AuCa [Pm-3m] / r2SCAN, for the best-conducting or the mean polarisation (remark: above a zero of ε1 at 2.31 eV that is too damped to count) / first plasmon energy Ep (best-conducting or mean polarisation): 10.81 eV
LiS2Sb [C2/c] / r2SCAN+rVV10 / formation enthalpy: -0.78 eV per atom
Ba5PdAlPb [Fmmm] / r2SCAN meta-GGA / crystallographic density Dx: 5.23 g/cm3 / E_coh per atom: 3.05 eV per atom / total density of states (TDOS) at EF: 0.70 per eV per atom
NbO5V [Cc], neutral O vacancy defect (Va_O) (site 4 of 5), 28-atom cell / DFT (PBE) / average outward relaxation of the first-neighbor shell around the defect: 0.146 angstrom / displacement d_max of the most displaced host atom: 0.291 angstrom
GaAl2As3 [I-4m2] / PBE+D3(BJ) / volume per atom: 22.8 Å3/atom
Ca2MnN2 [I4/mmm] / r2SCAN+rVV10 / volume per atom: 15.8 Å3/atom
CNbW [P3m1], Mo incorporated on the W sublattice (MoW), 1 in 9 / SevenNet-0 (machine-learned potential) / substitution energy E_sub: -0.08 eV
Cl2OSe [P-1] / r2SCAN+D4 / net magnetization: 0.00 μ_B/atom
KPt2Se3 [R-3m] / r2SCAN meta-GGA / net magnetization: 0.00 μ_B/atom
anatase hafnium oxide, -1% biaxial strain in the (001) plane / DFT (PBE) (remark: without LO-TO splitting) / ω_max(Γ): 660 1/cm; vs experiment: unstrained HfO2 (monoclinic, P21/c): highest zone-centre phonon = 774 cm⁻¹ (highest Raman-active mode, Raman spectroscopy)
Ga4As3N [P-43m] / PET-OMAD-S (machine-learned potential) / volume per atom: 19.4 Å3/atom
IrF3 (iridium trifluoride) [R-3c] / DFT (PBE) / crystallographic density Dx: 8.05 g/cm3 / E_hull (compound itself excluded from the hull): 48 meV/atom / E_coh per atom: 3.97 eV per atom
RhIrSi2 [P21/m] / r2SCAN meta-GGA / volume per atom: 13.9 Å3/atom
Rh2O3(II)-type gallium oxide / HSE06 hybrid DFT / calculated Eg^dir: 4.46 eV; vs experiment: Ga2O3 (β, C2/m): smallest direct gap = 4.9 eV (ARPES)
Ba2Ge2MgZn [P-4m2] / r2SCAN meta-GGA / calculated band gap Eg: 0.00 eV
CoCl2 (cobalt chloride) [P42/nmc] / r2SCAN+U+rVV10 / formation enthalpy: -0.99 eV per atom; vs experiment: CoCl2 (CdCl2 type, R-3m): formation enthalpy = -313 kJ/mol
AlC2W [P-6m2] / PET-OMat-S (machine-learned potential) / K0: 223 GPa
paraguanajuatite (bismuth selenide) / r2SCAN+rVV10 / lowest zone-center optical phonon frequency: 40 1/cm / ω_max(Γ) with LO–TO splitting: 183 1/cm / average polar-mode frequency ⟨ω⟩: 78 1/cm
AgCuS (silver copper sulfide) [Cmcm], (100) slab, 3.9 Å film / vdW-DF-C09 / calculated band gap Eg: 2.59 eV; vs experiment: bulk AgCuS (room-temperature orthorhombic (beta), Cmc21): band gap = 1.25 eV (powder, 300 K, diffuse reflectance)
MgCd3S4 [P3m1] / DFT (PBE) / crystallographic density Dx: 4.013 g/cm3 / average nearest-neighbour interatomic distance: 2.528 angstrom / unit-cell edge length a: 4.162 angstrom / length of lattice vector c: 13.51 angstrom / mean S-site bond distance (CN = 4): 2.544 angstrom
Ar2BiF6Sc [Fm-3m] / r2SCAN meta-GGA / electronic dielectric constant: 2.63 / lowest zone-center optical phonon frequency: 91 1/cm / ω_max(Γ) with LO–TO splitting: 557 1/cm
GaAs: GaAs with 2 N and 1 O added, and 1 As removed, in charge state +1, structure ec0346 / PBEsol / total energy change from the initial state: 0.08 eV
MgSe2Te2Zn3 [P3m1], +0.8% biaxial strain in the (0001) plane / DFT (PBEsol) / volume per atom: 26.4 Å3/atom
ErTl [Pm-3m] / PBEsol, quasi-harmonic to first order / average linear thermal expansion coefficient from 300 to 1000 K calculated with PBEsol: 17.1 ×10⁻⁶ K⁻¹ / orientationally averaged linear TEC α at T = 300 K (GGA-PBEsol): 16.8 ×10⁻⁶ K⁻¹ / mode-averaged Grüneisen parameter at 300 K calculated with the PBEsol functional: 1.95 / PBEsol thermal pressure coefficient at 300 K: 3.20 MPa/K